Computed values

hybrid DFT (HSE06) gives tetragonal Au1 K1 Se1 (P4/nmm) a calculated Eg (direct) of 0.470 eV and a directionally averaged hole effective mass (harmonic mean) of 0.328 m_e. DFT (LDA) gives rhombohedral Au3 Cs1 P2 Rb2 (R3̄m) a calculated Eg (direct) of 0.991 eV. DD-RSH-CAM gives trigonal F6 Mg2 Pb1 (P3̄1m) a calculated Eg (direct) of 9.534 eV. SCAN+rVV10 predicts that monoclinic As1 Cd1 P1 Si1 (Cc) has a calculated Eg (direct) of 1.422 eV. hybrid DFT (HSE06) gives tetragonal As4 Be1 Cd1 Si2 (I4̄) a calculated Eg (direct) of 1.877 eV. HSEsol predicts that CdSnO3 (Pnma) has a calculated Eg (direct) of 2.512 eV. Experiment gives it a band gap of 3.0 eV (powder). DFT (LDA) gives rhombohedral ordered In₀.₄Al₀.₆P (R3m) ((0001) biaxial strain, ε = +1%) a calculated Eg (direct) of 1.368 eV. DSH predicts that KIrS2 (P3m1) has a calculated Eg (direct) of 2.660 eV.